DFT results

r2SCAN+rVV10 gives Fr2NaGdCl6 in No. 225 an energy above hull of 0.0 meV/atom, a density of 4.49 g/cm³ and a formation energy with spin-orbit coupling of -2.499 eV/atom.
HSE06 predicts that SrHI3O9 in P21/c has a volume of 15.4 Å³ per atom.
r2SCAN+rVV10 predicts that Rb2Tl2SnCl6 in C2/m has an electrons per atom (filled shells, Rb 4p) of 6.0, a band centre from the valence band top (filled shells, Rb 4p) of -9.97 eV, an electrons per atom (filled shells, Tl 6s) of 1.9, a band centre from the valence band top (filled shells, Tl 6s) of -3.84 eV, an electrons per atom (filled shells, Tl 6p) of 0.7 and an electrons per atom (filled shells, Sn 5s) of 1.9.
r2SCAN+U predicts that CuCo2F9 in No. 5 has a net moment of 0.00 μB per atom.
r2SCAN predicts that a (001)-oriented beta-NbH surface (top layer H, then Nb) has a work function of 4.17 eV.
r2SCAN predicts that ZrVSi in No. 139 has an absorption of a small sphere in water (400 to 700 nm) of 15 μm²/μm³ and an absorption of a small sphere in water (700 to 1350 nm) of 4.4 μm²/μm³.
r2SCAN predicts that Ge on Ga's site next to Ge on Ga's site in beta-Ga2O3 in C2/m has a binding energy (positive if they attract) (Ge_Ga(+1) + Ge_Ga(+1) → Ge_Ga–Ge_Ga(+2)) of -0.33 eV.
r2SCAN+rVV10 predicts that CsPt2Se3 in R-3m has a distance to the next valence band of 0.06 eV.
r2SCAN gives SrZnGe2 in No. 63 a field gradient Vzz (Sr) of -1.78 ×10²¹ V/m², a field gradient's asymmetry (Sr) of 0.45, a quadrupole coupling size (Sr) of 13.1 MHz, a highest NQR line (Sr) of 2.15 MHz, a field gradient Vzz (Zn) of 1.87 ×10²¹ V/m² and a field gradient's asymmetry (Zn) of 0.46.
HSE06 gives C11b Cr2Al in I4/mmm a volume of 12.2 Å³ per atom.
r2SCAN+U predicts that a (01-12)-oriented Sr3NiPtO6 surface in No. 167 (top layer O, then Sr, from the bulk band edges) has a surface electron affinity of 2.06 eV.
revPBE+D3 gives rocksalt PbSe in No. 225 an energy of formation of -0.56 eV per atom. As measured, it has a formation enthalpy of -100 kJ/mol (clausthalite, 298.15 K).
r2SCAN predicts that CsPbBr3 in No. 127 has a median energy of the optical transitions of 6.025 eV.
r2SCAN gives Na2Sr2TeO6 in No. 12 an energy above hull of 93 meV/atom, a cohesive energy of 4.39 eV/atom, a density of 4.04 g/cm³ and a formation energy with spin-orbit coupling of -2.106 eV/atom.
rVV10 predicts that C6H2Br2N2O in No. 19 has a lowest optical phonon at the zone centre (negative if imaginary) of 18.38 cm⁻¹.
r2SCAN predicts that CaBi(BO3)2 in No. 148 (600 K) has a frequency below which heat is carried (50%) of 60 cm-1 and a frequency below which heat is carried (90%) of 187 cm-1.
r2SCAN+rVV10 predicts that amorphous indium-germanium-arsenic-selenium (5 at.% In, 9 at.% Ge, 5 at.% As and 81 at.% Se) (remark: a learned potential made the glass) has a harmonic heat capacity (500 K) of 0.306 J/(g K) and a harmonic heat capacity (600 K) of 0.308 J/(g K).
r2SCAN gives Sc2(SeO3)(SeO4)(TeO3) in No. 14 (remark: without LO-TO splitting) a top optical phonon of 926 cm⁻¹.
r2SCAN gives BaSrTa2O7 in No. 71 a strongest Raman line of 813 cm-1, a strongest Raman line percent of area of 20, a strongest Raman line efficiency of 180 ×10⁻⁹ per cm per sr, a total Raman efficiency of 880 ×10⁻⁹ per cm per sr and a mean electronic permittivity of 4.28.
r2SCAN gives La2RhZn in P2/m a field gradient Vzz (La) of 5.85 ×10²¹ V/m², a field gradient's asymmetry (La) of 0.53, a quadrupole coupling size (La) of 29.1 MHz, a highest NQR line (La) of 6.06 MHz, a field gradient Vzz (Rh) of -15.7 ×10²¹ V/m² and a field gradient's asymmetry (Rh) of 0.17.
r2SCAN+rVV10 with HSE06 band edges predicts that a film of Cu(111) on BaWO4(101) has an electron barrier of 3.08 eV.
r2SCAN gives Tb2Cr2C3 in No. 12 a shear modulus of 75 GPa and a Young's modulus of 193 GPa.
r2SCAN predicts that Zr2Ti4In3N3 in No. 15 has an electrons per atom (filled shells, Zr 4d) of 2.8, a band centre from the Fermi level (filled shells, Zr 4d) of -2.91 eV, an electrons per atom (filled shells, Ti 3d) of 2.7, a band centre from the Fermi level (filled shells, Ti 3d) of -2.47 eV, an electrons per atom (filled shells, In 5s) of 1.1 and a band centre from the Fermi level (filled shells, In 5s) of -6.04 eV.
HSE06 predicts that TeO2 in No. 46 has a computed smallest direct gap of 4.010 eV. As measured, TeO2 (alpha-TeO2 (paratellurite), P41212) has a smallest direct gap of 3.79 eV (powder, diffuse reflectance spectroscopy).
SevenNet-0 (machine-learned potential) gives substitutional Ga on the Hg site in Ag2HgGeSe2Te2 in No. 5 (1 in every 4 substituted) a substitution energy of -0.63 eV.
r2SCAN gives a configurationally random alloy of SrZr0.875Sn0.125O3 in No. 62 a mean nearest neighbour distances (Zr–O) of 2.10 Å and a mean nearest neighbour distances (Sn–O) of 2.07 Å.
HSE06 predicts that Rb2CaBrCl3 in No. 71 has a computed band gap of 5.98 eV.
r2SCAN predicts that a (11-20)-oriented KHS surface in No. 160 (12.3 Å thick film) has a surface electron affinity of 1.31 eV.
B3LYP gives Mn4Nb2O9 in No. 165 (remark: in its own antiferromagnetic order) a net moment of 0.00 μB per atom.
r2SCAN gives Rb4AuI2Cl in No. 10 a lowest optical phonon at the zone centre (negative if imaginary) of 24.84 cm⁻¹, a mean electronic relative permittivity of 2.779 and a long-wavelength refractive index (mean over directions) of 1.667.
r2SCAN+rVV10 gives amorphous (Zr0.81Ti0.19)O2 (remark: a learned potential made the glass) a mean Born charge (O) of -2.61 e, a mean Born charge (Ti) of 4.95 e and a mean Born charge (Zr) of 5.27 e.
r2SCAN predicts that La2Pt3AuAl4 in No. 115 has a mean Bader charge (La) of 1.62 e, a mean Bader charge (Pt) of -2.83 e, a mean Bader charge (Au) of -1.72 e and a mean Bader charge (Al) of 1.74 e.